What is the atomic electron affinity of scandium? It is 0.18 eV. Titanium has an atomic electron affinity of 0.076 eV.